Computed values

| compound | space group | case | theory | result | experimental value |
|---|---|---|---|---|---|
| NbMn2 Laves phase | - | - | RPBE | unit-cell edge length a 4.860 Å; c 7.992 Å | a = 4.872, c = 7.975 Å (C14) |
| Sr3Ta2O8 | R-3m | - | r²SCAN | unit-cell edge length a 5.939 Å; c 20.08 Å | - |
| Pb3BiV3O12 | Cc | - | PBE | unit-cell edge length a 10.989 Å; b-axis lattice constant 15.550 Å; c 9.502 Å; lattice angle β 125.32 degrees | - |
| Ba2Cu3O5 | Immm | - | r²SCAN | unit-cell edge length a 3.780 Å; b-axis lattice constant 3.975 Å; c 18.33 Å; density ρ 6.575 g/cc; mean distance to the closest neighbouring atom 2.107 Å; shortest interatomic contact 1.892 Å | - |
| AgCuAl2S4 | I-42m | at 5 GPa | HSE06 | unit-cell edge length a 5.200 Å; c 11.10 Å; density ρ 3.914 g/cc; mean distance to the closest neighbouring atom 2.274 Å; shortest Cu–neighbor distance in the first coordination shell 2.283 Å; distance from Cu to its farthest first-shell neighbor 2.283 Å | - |
| SnGe11 | R3 | P atom occupying a Ge lattice site (site 2 of 7), on 1 of 44 sublattice sites | r²SCAN | unit-cell edge length a 7.018 Å; c 20.05 Å; avg. dopant–NN distance (4 neighbors) 2.449 Å; volumetric strain based on volume per atom -0.005 % | - |
| orthorhombic perovskite BaZrS3 | - | - | PBE | unit-cell edge length a 7.162 Å; b-axis lattice constant 10.032 Å; c 7.030 Å | a = 7.061, b = 9.977 Å (distorted perovskite, Pnma setting, powder XRD, on the paper's own axes) |
| Ba2TaO4 | I4/mmm | - | PBEsol | unit-cell edge length a 4.063 Å; c 13.28 Å | - |
| CaCu2O3 | Pmmn | - | r²SCAN | unit-cell edge length a 4.058 Å; b-axis lattice constant 10.27 Å; c 3.516 Å; density ρ 4.879 g/cc; mean distance to the closest neighbouring atom 1.937 Å | a = 9.949 Å (orthorhombic buckled two-leg ladder, 10 K, Pmmn setting, neutron powder diffraction, on the paper's own axes) |
| SnTiSe2Te2 | P3m1 | under an applied pressure of 1.5 GPa | r2SCAN+rVV10 | unit-cell edge length a 3.796 Å; c 12.60 Å; density ρ 6.122 g/cc; mean distance to the closest neighbouring atom 2.703 Å; mean bond length between the Sn site and its 6 nearest neighbours 2.793 Å | - |
| IrPt2PdSi4 | Pm | biaxially strained by +1% in the (010) plane | r²SCAN | unit-cell edge length a 5.563 Å; b-axis lattice constant 3.521 Å; c 6.086 Å; density ρ 11.16 g/cc; mean distance to the closest neighbouring atom 2.421 Å; shortest Pt–neighbor distance in the first coordination shell 2.423 Å | - |
| Au6LiAg | Cmmm | - | r²SCAN | unit-cell edge length a 5.722 Å; b-axis lattice constant 8.262 Å; c 5.752 Å; density ρ 15.84 g/cc; mean distance to the closest neighbouring atom 2.845 Å | - |